First-principles data

compound & system & method & V$_0$ (LDA) [Å³/atom] & LDA-calculated formation enthalpy ΔH$_f$ at 0 K [eV/atom] & lab value \\
\hline
boron oxide-II & compare: structure & LDA & 7.29 & -2.732 & B2O3 (P3121): volume 9.05 Å³/atom (diffraction); B2O3 (hexagonal, P3121): formation enthalpy -1272 kJ/mol \\